In experiments on MnCoSi (Pnma), the volume is 12.27 Å³/atom (diffraction). With r2SCAN, we obtain for orthorhombic MnCoSi a volume of 12.0 Å³ per atom.